DFT results

At the PBE level, rock-salt RbI (Fm-3m, cubic) shows a linear CTE α_avg (300 K) of 45.72 ×10⁻⁶ K⁻¹, a Grüneisen parameter at 300 K of 1.649, an isobaric heat capacity at 300 K of 52.96 J/(mol K) and a 298.15 K entropy of 121.68 J/(mol K). In the lab, RbI (Fm-3m) shows a linear thermal expansion coefficient of 38.8 10⁻⁶/K (NaCl structure, 300 K, X-ray), a Grüneisen parameter of 1.51 (NaCl structure, 298 K, thermodynamic), a heat capacity of 12.5 cal/(mol K) (298 K) and a standard entropy of 118.4 J/(mol K) (298 K).
According to PBEsol, face-centered cubic Sr has a linear CTE α_avg (300 K) of 21.34 ×10⁻⁶ K⁻¹, a Grüneisen parameter at 300 K of 0.978, an isobaric heat capacity at 300 K of 26.03 J/(mol K) and a 298.15 K entropy of 54.08 J/(mol K). Measurements on it find a linear thermal expansion coefficient of 22.5 10⁻⁶/K (fcc, 293 K), a Grüneisen parameter of 1, a heat capacity of 25.1 J/(mol K) (fcc) and a standard entropy of 55 J/(mol K) (298.15 K, evaluated compilation).
At the PBEsol level, cubic BAs shows a linear CTE α_avg (300 K) of 3.923 ×10⁻⁶ K⁻¹, a Grüneisen parameter at 300 K of 0.797, an isobaric heat capacity at 300 K of 34.36 J/(mol K) and a 298.15 K entropy of 31.66 J/(mol K). In experiments on BAs (F-43m), the linear thermal expansion coefficient is 3.6 10⁻⁶/K (zinc blende, 300 K, single-crystal XRD plus neutron powder diffraction), the Grüneisen parameter is 0.82 (295 K, from measured expansion), the heat capacity is 34.99 J/(mol K) (298 K) and the standard entropy is 31.5 J/(mol K) (298 K).
At the PET-OMAD-S (machine-learned potential) level, Cu shows a linear CTE α_avg (300 K) of 15.73 ×10⁻⁶ K⁻¹, a Grüneisen parameter at 300 K of 2.082, an isobaric heat capacity at 300 K of 24.20 J/(mol K) and a 298.15 K entropy of 31.74 J/(mol K). Experimentally, Cu (Fm-3m) has a linear thermal expansion coefficient of 16.6 10⁻⁶/K (fcc, 298 K), a Grüneisen parameter of 1.96 (fcc, 298 K, from expansion, compressibility and heat capacity), a heat capacity of 5.8 cal/(mol K) (293 K, Cp) and a standard entropy of 33.15 J/(mol K) (298.15 K).
At the PBEsol level, face-centered cubic Tc shows a linear CTE α_avg (300 K) of 7.871 ×10⁻⁶ K⁻¹, a Grüneisen parameter at 300 K of 2.678, an isobaric heat capacity at 300 K of 25.06 J/(mol K) and a 298.15 K entropy of 34.89 J/(mol K). Experiment gives Tc (P63/mmc) a heat capacity of 24 J/(mol K) (298 K). Experiment gives Tc (hcp, P63/mmc) a linear thermal expansion coefficient of 7 10⁻⁶/K (293 K).
At the PBEsol level, NaI (Fm-3m, cubic) shows a linear CTE α_avg (300 K) of 41.79 ×10⁻⁶ K⁻¹, a Grüneisen parameter at 300 K of 1.737, an isobaric heat capacity at 300 K of 52.16 J/(mol K) and a 298.15 K entropy of 97.70 J/(mol K). Measurements on it find a linear thermal expansion coefficient of 44.7 10⁻⁶/K (300 K), a Grüneisen parameter of 1.66 (NaCl structure, 298 K, thermodynamic), a heat capacity of 52.1 J/(mol K) (298 K) and a standard entropy of 98.5 J/(mol K) (298 K).
According to PBEsol, zinc-blende BeS has a linear CTE α_avg (300 K) of 5.758 ×10⁻⁶ K⁻¹, a Grüneisen parameter at 300 K of 0.798, an isobaric heat capacity at 300 K of 36.10 J/(mol K) and a 298.15 K entropy of 30.18 J/(mol K). As measured, BeS (F-43m) has a heat capacity of 34 J/(mol K) (298 K) and a standard entropy of 8.4 cal/(mol K) (298 K).
At the PBEsol level, CaCd (R-3m, rhombohedral) shows a linear CTE α_avg (300 K) of 20.20 ×10⁻⁶ K⁻¹, a Grüneisen parameter at 300 K of 1.432, an isobaric heat capacity at 300 K of 50.72 J/(mol K) and a 298.15 K entropy of 90.18 J/(mol K).